Simulation summary

We ran hybrid DFT (HSE06) on CaSn2Te3 (P-3m1) and found that its mean atomic volume is 33 A^3/atom.
We ran HISS on InBiS3 (No. 62) and found that its calculated minimum vertical band gap is 2.846 eV. Experimentally, InBiS3 (Pnma) has a band gap of 1.3 eV (film, 500 nm, optical absorption).
We ran hybrid DFT (HSE06) on MnFe6 (C2/m) (remark: not the ground state) and found that its electronic DOS in a window of about ±0.2 eV centered on the Fermi energy is 0.466 states/eV per atom, its electron spin polarization in an energy window around EF is -57.29 % and its maximum site-projected spin moment is 3.404 μ_B.
We ran DFT (r2SCAN) on Am3Mg2Sb3O14 (No. 166) and found that its distance to the convex hull is 0.0 meV/atom, its crystal binding energy relative to isolated atoms is 5.13 eV atom⁻¹, its volumetric mass density is 8.18 g/cm^3 and its formation enthalpy with spin-orbit coupling is -2.516 eV atom⁻¹.